{"compound": "TlCaIn2Br5", "space_group": "Cmc2_1", "method": "r2SCAN+rVV10", "energy above the ground-state hull [meV/atom]": 79, "cohesive energy [eV atom⁻¹]": 3.16, "density ρ [g/cm³]": 4.55, "formation enthalpy with spin-orbit coupling [eV atom⁻¹]": -1.218}
{"compound": "SmGd3Al4O12", "space_group": "Pm", "method": "Boltzmann equation in r2SCAN", "Wigner coherence term as a fraction of the total lattice thermal conductivity at 300 K (r2SCAN, Boltzmann transport) [%]": 7.32, "average frequency-normalised phonon broadening at 300 K at the r2SCAN level [%]": 1.9}
{"compound": "V5Ge3", "space_group": "P6_3/mcm", "method": "r²SCAN", "V/N [Å^3/atom]": 14.3, "measured": "volume = 14.23 Å³/atom (diffraction)"}
{"compound": "Ca5Sn2As6", "space_group": "Pbam", "method": "r2SCAN+rVV10", "V/N [Å^3/atom]": 25.4}
{"compound": "KNa2P3O9", "space_group": "P-1", "method": "r²SCAN", "frequency of the highest polar LO mode [cm⁻¹]": 1352}
{"compound": "Fr2BePo2", "space_group": "Ibam", "method": "r2SCAN+rVV10", "mean Bader basin volume V_Bader of Fr [Å^3]": 47.8, "mean Bader basin volume V_Bader of Be [Å^3]": 4.3, "mean Bader basin volume V_Bader of Po [Å^3]": 58.4}
{"compound": "ordered Cd0.25Zn0.75Te", "space_group": "P-43m", "method": "r2SCAN+rVV10", "bulk elastic modulus [GPa]": 49}
{"compound": "C12H22CoO6", "space_group": "P-1", "method": "r2SCAN+rVV10", "Bader partial charge averaged over Co sites [e]": 1.47, "Bader partial charge averaged over H sites [e]": 0.09, "Bader partial charge averaged over C sites [e]": 0.32, "Bader partial charge averaged over O sites [e]": -1.22}